[r2SCAN+rVV10] RbCdCl3 (space group Pnma): centroid of the Rb-projected phonon DOS = 77 1/cm, centroid of the Cd-projected phonon DOS = 99 1/cm, centroid of the Cl-projected phonon DOS = 156 1/cm
[r2SCAN+rVV10] LiCuCl4 (space group P21/c): hole effective mass along a direction 29° from [101] = 2.2 m₀, b-axis hole effective mass = 5.1 m₀, hole effective mass along a direction 12° from [101̄] = 8.1 m₀
[r2SCAN] Hf5Ge3N (space group P63/mcm): hyperbolic bandwidth = 0.00 eV, chroma in the L*a*b* color space = 3, lightness index L* = 74, colour coordinate a* = -2, CIE b* = 1, minimum principal-axis plasma energy ħω_p,min = 2.28 eV
[PBEsol+DMFT] Ti2MoSn (space group Cmcm): largest local d moment surviving at long times in the paramagnet = 0.103 Bohr magnetons, largest instantaneous d-electron local moment = 1.683 Bohr magnetons, mass enhancement factor = 1.168
[r2SCAN] double perovskite Gd₂MgIrO₆: F_vib including zero-point energy at 50 K = 61 meV atom⁻¹, F_vib including zero-point energy at 100 K = 60 meV atom⁻¹, F_vib including zero-point energy at 200 K = 50 meV atom⁻¹, F_vib including zero-point energy at 298 K = 32 meV atom⁻¹, F_vib including zero-point energy at 600 K = -59 meV atom⁻¹, F_vib including zero-point energy at 1000 K = -237 meV atom⁻¹
[r2SCAN] full-Heusler Ni₂MnAl: dω/dP of the highest-frequency phonon = 3.3 cm-1/GPa, mode Grüneisen parameter γ of the highest optical phonon = 1.72, lowest mode Grüneisen constant from 50 cm-1 upwards = 1.71, K = 165 GPa
[r2SCAN+U] orthorhombic BaPuTi₂O₆ (space group Pmmm, orthorhombic): Fermi-level density of states g(EF) in the presence of SOC = 0.31 per eV per atom
[r2SCAN with HSE06 band edges] CrB on AlGaN2(000-1) (remark: this method failed its lab check): n-type barrier height = 1.22 eV, p-type barrier height = 2.96 eV
[r2SCAN] tetragonal ZrFeCo₄Al₂(111) (space group P4/mmm, tetragonal): work function = 4.15 eV
[r2SCAN] monoclinic Ag₂Zn₅ (space group C2/m, monoclinic): lightness (L*) = 90, colour parameter a* = 0.00, b* = 0.00, C* (CIELAB color) = 1
[r2SCAN] tetragonal TiTaRh₂ (space group P4/mmm, tetragonal): titanium electric field gradient (Vzz) = 0.89 ×10²¹ V/m², EFG asymmetry parameter η at the Ti site = 0.05, magnitude of e²qQ/h at the Ti site = 5.34 MHz, highest zero-field quadrupole resonance frequency of the Ti nuclei = 1.14 MHz, tantalum electric field gradient (Vzz) = -4.73 ×10²¹ V/m², EFG asymmetry parameter η at the Ta site = 0.06
[HSE06] c-boron monoarsenide, Cuᵢ defect: (+1/0) donor level above the valence band = 1.79 eV, (+1/0) donor level below the conduction band = 0.04 eV
[r2SCAN] hexagonal Hf₆FeGa₂(213̄0) (space group P6̄2m, hexagonal): surface energy per unit area = 1.93 J/m2
[r2SCAN+rVV10] WSi₂N₄/GeSe heterobilayer: binding energy Eb = 19.06 meV Å⁻², interlayer separation = 3.321 Å, interface dipole barrier = -0.205 eV
[PBEsol] tetragonal TaIr₄Al₅ (space group P4/mmm, tetragonal): lowest ω_opt(Γ) (< 0 if imaginary) = 63.56 1/cm
[r2SCAN+rVV10] NbRhTe4 (space group Pmn21): formation energy from the elements = -0.52 eV atom⁻¹
[r2SCAN + spin-orbit coupling] monoclinic Ge₄SiS₆ (space group Cc, monoclinic), electrons as charge carriers: thermoelectric power (TEP) at 300 K with doping of 1e+18 per cubic centimetre = -583 uV/K, thermoelectric power (TEP) at 300 K with doping of 1e+19 per cubic centimetre = -385 uV/K, thermoelectric power (TEP) at 300 K with doping of 1e+20 per cubic centimetre = -192 uV/K, thermoelectric power (TEP) at 300 K with doping of 1e+21 per cubic centimetre = -56 uV/K
[HSE06] monoclinic bismuth metasilicate (space group C2/c, monoclinic): formation energy from the elements = -1.82 eV atom⁻¹
[r2SCAN] rhombohedral Mg₂ScCr₃S₈ (space group R3̄m, rhombohedral), 300 K: cubic force at classical thermal amplitudes (% of harmonic) = 16, percentage contribution of four-phonon processes to the scattering of heat-carrying phonons = 5, percentage contribution of tunneling to thermal conductivity = 2
[r2SCAN] triclinic tellurium(IV) oxide (space group P1̄, triclinic): number of electrons in occupied 5s states per Te atom = 1.5, VBM-referenced center of mass of the occupied Te 5s partial DOS = -8.44 eV, number of electrons in occupied 5p states per Te atom = 1.9, VBM-referenced center of mass of the occupied Te 5p partial DOS = -4.54 eV, number of electrons in occupied 2p states per O atom = 5.0, VBM-referenced center of mass of the occupied O 2p partial DOS = -3.06 eV
[r2SCAN+rVV10] P63mc MgTe(10-10) on R-3m Bi2Te3(0001): interfacial work of separation = 0.31 J/m2, d_min (film–substrate) = 3.03 Å, potential step due to the interface dipole = 0.69 eV
[GW (G0W0@r2SCAN)] MgZn3Te4 (space group I-42m), start: r²SCAN: computed energy band gap = 2.88 eV [expt.: MgZn3Te4 (alloy, F-43m): band gap 2.4 eV (UV-vis-NIR transmittance)]
[LAK] tetragonal RuRh₄Al₅ (space group P4/m, tetragonal): N(E) within ~0.2 eV of EF = 0.142 states/eV per atom
[r2SCAN] Föppl-structure dilithium peroxide, Ta_Li defect (site 2 of 2), 1-in-16 replacement (remark: doubtful): M_tot per cell = 0.003 Bohr magnetons